First-principles data

According to GW (G0W0@r2SCAN), KNaBa2Br6 (R3) (+1.5% biaxial strain in the (0001) plane) has a calculated energy gap of 7.0 eV. At the HSE level, Ge2Ir2Mg (P4/nmm) shows a calculated energy gap of 0.0 eV. According to MVS, Ag6Hf3TiZr2 (Cmm2) has a calculated energy gap of 0.0 eV. At the HSE level, Fe2GeO5 (P-1) shows a calculated energy gap of 3.0 eV. According to HSE, C10H4S4 (C2221) has a calculated energy gap of 4.0 eV. According to CAM-B3LYP, bismuth copper selenium oxide (P4/nmm) (geometry optimized with r2SCAN) has a calculated energy gap of 3.5 eV. In the lab, it shows a band gap of 0.82 eV (ZrSiCuAs type). According to r2SCAN+rVV10, gallium monoselenide (C2/m) has a calculated energy gap of 1.7 eV. Measurements on GaSe (layered) find a band gap of 2.05 eV. At the HSE level, Ge3Sc5 (P63/mcm) (biaxial ε∥ = -3%, (0001) plane) shows a calculated energy gap of 0.0 eV. At the r²SCAN level, AgTe2Zn (I-42d) (+3% uniaxial strain parallel to [110]) shows a calculated energy gap of 0.0 eV. According to HSE, CoS2Ti3Zr3 (P-62m) has a calculated energy gap of 0.0 eV. According to HSE, CoPtRuTa (P2/m) has a calculated energy gap of 0.0 eV. At the HSE level, CsFSe2Th (P21/m) shows a calculated energy gap of 3.4 eV. At the HSE06+D3(BJ) level, Cd4S2SeTe (P3m1) shows a calculated energy gap of 0.8 eV. At the WC level, BaCF (C2/m) shows a calculated energy gap of 3.2 eV. At the LDA level, ordered GaP0.6As0.4 (C2) ([010]–[001] shear strain: +1.12%) shows a calculated energy gap of 1.0 eV. Measurements on unstrained GaP0.6As0.4 (alloy, F-43m) find a band gap of 2.1 eV (300 K). At the HSE level, MnNpF6 (Fm-3m) shows a calculated energy gap of 3.6 eV. At the HSE level, CrCu2NZn (P4/mmm) shows a calculated energy gap of 0.0 eV. According to PBEsol+D3(BJ), ordered Si0.5Ge0.1Sn0.4 (I-4m2) has a calculated energy gap of 0.2 eV. According to r²SCAN, Fe5Co4 (I4/mmm) has a calculated energy gap of 0.0 eV. According to HSE, Ag2CdS3SiTe (Cm) has a calculated energy gap of 1.5 eV. At the PBE0 level, K3CdB5O10 (P21/c) (on the r2SCAN structure) (remark: it relaxed far from the starting structure) shows a calculated energy gap of 6.4 eV. At the r²SCAN level, GaSiTi (Cmcm) shows a calculated energy gap of 0.0 eV. At the HSE level, AgLaO4Ti (P4/nmm) shows a calculated energy gap of 2.5 eV. According to HSE, ZrZnAl2 (P4/mmm) (on the lattice of ZrAuAl2) has a calculated energy gap of 0.0 eV.